Crystal  Symmetry  System  Method  Volume [Å³ per atom]  measured
AlBP2  P3m1  -  PET-OMAD-S (machine-learned potential)  15.7  -
CrS  P63/mmc  -  DFT (r2SCAN)  16.0  volume 14.81 Å³/atom (diffraction)
Na4Gd2O5  I4/mmm  -  DFT (r2SCAN)  18.8  -
NaCl-type AgCl  -  at 6 GPa  DFT (LDA)  17.9  AgCl (Fm-3m) at ambient pressure: volume 21.33 Å³/atom (diffraction)
Sn2Zn19PbS19  P3m1  -  DFT (r2SCAN)  20.6  -
PbNiY  P-62m  -  DFT (r2SCAN)  20.8  -
Pb2Rb2Se3  I2_13  -  r2SCAN+rVV10  38.4  -
VN3S2Cl2  P-1  -  r2SCAN+rVV10  18.8  -